Calculated properties

tetragonal LaRhPO (P4/nmm, No. 129)
functional: r²SCAN
bulk modulus: 104 GPa

monoclinic Y₄N₂Te₂Se (C2/m, No. 12)
functional: r²SCAN
bulk modulus: 43.3 GPa

Ti3InN (Cmmm)
functional: r²SCAN
bulk modulus: 136 GPa

tetragonal Hf₇ZrO₁₆ (I4̄m2, No. 119)
functional: r²SCAN
bulk modulus: 192 GPa

hexagonal Pr₅Sn₃ (P6₃/mcm, No. 193)
functional: r²SCAN
bulk modulus: 54.1 GPa

hexagonal Sr₄Ta₂O₉ (P6₃/m, No. 176)
functional: r²SCAN
bulk modulus: 91.7 GPa

orthorhombic ZnTiO₃ (Cmc2₁, No. 36)
functional: r²SCAN
bulk modulus: 163 GPa

orthorhombic PtSnTe (Pca2₁, No. 29)
functional: r²SCAN
bulk modulus: 106 GPa

cubic LaRuGa₃ (Pm3̄m, No. 221)
functional: r²SCAN
bulk modulus: 106 GPa

orthorhombic Bi₃GaS₆ (Cmc2₁, No. 36)
functional: r2SCAN+rVV10
bulk modulus: 60.0 GPa

cerussite (PbCO₃)
functional: r²SCAN
bulk modulus: 61.2 GPa
expt.: bulk modulus = 63 GPa (powder, high-pressure X-ray diffraction)

cubic Sr₃MgO (Pm3̄m, No. 221)
functional: r2SCAN+rVV10
bulk modulus: 35.0 GPa

monoclinic Pb₈Zr₅Ti₃O₂₄ (Pm, No. 6)
functional: r²SCAN
bulk modulus: 109 GPa

Rb2Sb2Se3S (P1)
functional: r2SCAN+rVV10
bulk modulus: 13.2 GPa

orthorhombic Cu₃SbS₃ (P2₁2₁2₁, No. 19)
functional: r²SCAN
bulk modulus: 43.1 GPa

γ′-Fe₃NiN
functional: r²SCAN
bulk modulus: 207 GPa